Calculations on Ta3TiMg4N8 in R-3m, no. 166 with DFT (r2SCAN) yield a ρλ product along the least favorable axis of 36.1 ×10⁻¹⁶ Ω m².
Calculations on CdCuAgSiSe4 in I-4, no. 82 with DFT-PBEsol yield a minimum optical phonon frequency ω_min at the Γ point (imaginary modes negative) of 32.55 cm⁻¹.
Calculations on SnPdRhTi in I-4m2, no. 119 with DFT (r2SCAN) yield an electric field gradient Vzz at Ti of 1.76 ×10²¹ V/m², an EFG asymmetry parameter η at the Ti site of 0.00, a size of the Ti NMR quadrupolar coupling CQ of 10.5 MHz, a highest Ti NQR frequency of 2.25 MHz, an electric field gradient Vzz at Rh of -2.23 ×10²¹ V/m² and an EFG asymmetry parameter η at the Rh site of 0.00.
Calculations on Zn3CaSr2 in P4/mmm, no. 123 with DFT-PBEsol yield a ρ(300 K) of 24.4 μΩ·cm.
With DFT (r2SCAN), we obtain for Ga5VTi6 in P2/m, no. 10 a first-neighbor distance r(Ti–Ga) of 2.73 Å and a first-neighbor distance r(Ti–V) of 2.76 Å.
With DFT (r2SCAN), we obtain for In5LaCa4 in P4/mmm, no. 123 an imaginary part of the interband dielectric function at 3 eV of 8.1 and an imaginary part of the interband dielectric function at 5 eV of 4.7.
Calculations on SnGaInZnN4 in Pm, no. 6 with vdW-DF2 yield a highest Γ-point phonon frequency of the simulation cell of 590.9 cm⁻¹ and a ΔE_mix vs. Pmm2 ZnGa2SnN4 and Pmm2 ZnIn2SnN4 of 6.435 meV atom⁻¹.
With r2SCAN+rVV10, we obtain for In16CAs15 in I-43m, no. 217 a bulk modulus B0 of 62 GPa.
With rev-vdW-DF2, we obtain for a sheet of SrO4Cl2 in Ccce (2 layers) an energy of cleavage of 0.27 J/m^2.
With r2SCAN+rVV10, we obtain for MoWSe4 in Cmm2, no. 35 a W 5d orbital occupancy per atom of 5.0, a W 5d-band center vs. VBM (occupied states) of -3.18 eV, a Mo 4d orbital occupancy per atom of 5.3, a Mo 4d-band center vs. VBM (occupied states) of -2.95 eV, a Se 4p orbital occupancy per atom of 4.2 and a Se 4p-band center vs. VBM (occupied states) of -3.60 eV.
Calculations on cobalt at the nickel position (site 1 of 2) in Ni6MoHf in P-6m2, no. 187 (1 of 18 replaced) with DFT-PBEsol yield an average DOS within approximately ±0.4 eV of the Fermi level of 0.745 states/eV per atom.
Calculations on stibnite Sb2S3 in Pnma, no. 62 with PBE+D3 yield a polycrystalline shear modulus G of 19.6 GPa, an isotropic Young's modulus of 49.3 GPa, an isotropic transverse contraction ratio of 0.256, a C11 of 41.8 GPa, a C12 of 18.7 GPa and a C13 of 15.4 GPa.
Calculations on the (11-20) CuNi2Co surface in R-3m, no. 166 (film 7.4 angstroms in thickness) with DFT (r2SCAN) yield a work function Φ of 4.30 eV.
Calculations on Yb3SbIBr2 in P4/mmm, no. 123 with r2SCAN+rVV10 yield a plasma energy ħω_p of 0.46 eV, an RMS Fermi velocity of 2.01 ×10⁵ m/s, a resistivity–mean free path product (ρλ) of 585 ×10⁻¹⁶ Ω m², a minimum plasma frequency of 0.30 eV, a maximum Drude plasma frequency of 0.53 eV and a ρ × λ (best axis) of 487 ×10⁻¹⁶ Ω m².
With r2SCAN shifted to the HSE06 gap, we obtain for K3NpO4(OH)2·2H2O in P21/c, no. 14 a direct absorption onset at α = 1 μm⁻¹ of 4.63 eV, a calculated offset of the absorption onset above the band gap of 0.92 eV, a direct absorption onset at α = 10 μm⁻¹ of 4.80 eV, a coefficient of direct absorption for 589 nm light of 0.00 per μm and a limiting efficiency of a 0.5-micrometre-thick solar cell based on the direct absorption spectrum of 0.1 %.
Calculations on Cu2AgSbTe4 in I-42m, no. 121 (at 6 GPa) with DFT-PBEsol (remark: without LO-TO splitting) yield a highest-frequency Γ mode without LO–TO splitting of 227 cm⁻¹.
Calculations on 3C-AlN with DFT (r2SCAN) yield a ratio of bulk to shear moduli (K/G) of 1.59, a longitudinal sound velocity of 10.9 km s⁻¹, a shear wave velocity of 6.36 km s⁻¹, an average speed of sound of 7.06 km s⁻¹, a Debye temperature TD of 962 K and a minimum lattice contribution to the thermal conductivity of 2.8 W/mK. In the lab, AlN (P63mc) shows a longitudinal speed of sound of 10.4 km/s, a transverse speed of sound of 6.396 km/s (single crystal, average of measured single-crystal elastic constants) and a mean speed of sound of 7.092 km/s (single crystal, average of measured single-crystal elastic constants). In the lab, AlN (wurtzite, P63mc) shows a Debye temperature of 1150 K.
With MACE-MPA-0 (machine-learned potential), we obtain for Pb2Sn2CGe3 in Pmm2, no. 25 a minimum optical phonon frequency ω_min at the Γ point (imaginary modes negative) of 37.88 cm⁻¹.
With r2SCAN0, we obtain for HfSnO4 in Pnc2 a calculated band gap of 6.08 eV.
Calculations on Au substituting for Cu in Cu3Zn in Pm-3m (1 in 24) with BEEF-vdW yield an average DOS within approximately ±0.4 eV of the Fermi level of 0.280 states/eV per atom.
Calculations on glassy HfSiOxNy (Hf:Si = 52:48, O:N = 50:50) with DFT (r2SCAN) (remark: a learned potential made the glass) yield a low-frequency dielectric constant of 15.7.
With DFT (r2SCAN), we obtain for IrRhMoW in Pmmm, no. 47 a heat of formation of -0.25 eV per atom.
With r2SCAN+rVV10, we obtain for SrSn5Se6 in C2/m a ratio of bulk to shear moduli (K/G) of 2.27, a longitudinal sound velocity of 3.75 km s⁻¹, a shear wave velocity of 1.98 km s⁻¹, an average speed of sound of 2.21 km s⁻¹, a Debye temperature TD of 218 K and a minimum lattice contribution to the thermal conductivity of 0.47 W/mK.
With DFT (r2SCAN), we obtain for the (111) Al12AuY4 surface in Im-3m, no. 229 (outermost layer Au, subsurface 3 Al and, on the other side, outermost layer 3 Al, subsurface Y4Al6) a γ_avg of 1.25 J/m^2 and an average tensile surface stress (τ11 + τ22)/2 of 1.7 N/m.